Task: estimate the PET-OMat-S (machine-learned potential) result for Fe2 Pt1 Re1 (C2/m) (remark: not the ground state).
Answer: volume per atom 12.8 A^3/atom

Task: estimate the r²SCAN result for Mn2Fe2AlB4 (Immm).
Answer: volume per atom 8.9 A^3/atom

Q: What does r²SCAN give for Nb1 Rh1 (Pmma)?
A: The volume per atom is 15.7 A^3/atom.
In the lab, it shows a volume of 15.25 Å³/atom (diffraction).

Task: estimate the r²SCAN result for Co3 Mn2 Tl1 (Cmmm).
Answer: volume per atom 13.5 A^3/atom

Task: estimate the r²SCAN result for Al3 As1 In3 N4 Sb1 (Cm).
Answer: volume per atom 16.6 A^3/atom

Q: What does r²SCAN give for Ga1 Ir2 (Pmma)?
A: The volume per atom is 14.1 A^3/atom.

Q: What does PBEsol give for Sr2Au3Ge (R-3m) (+1.5% biaxial strain in the (0001) plane)?
A: The volume per atom is 22.3 A^3/atom.

Q: What does r²SCAN give for KAsOF4 (P21/c)?
A: The volume per atom is 14.2 A^3/atom.
Experiment gives it a volume of 14.38 Å³/atom (diffraction).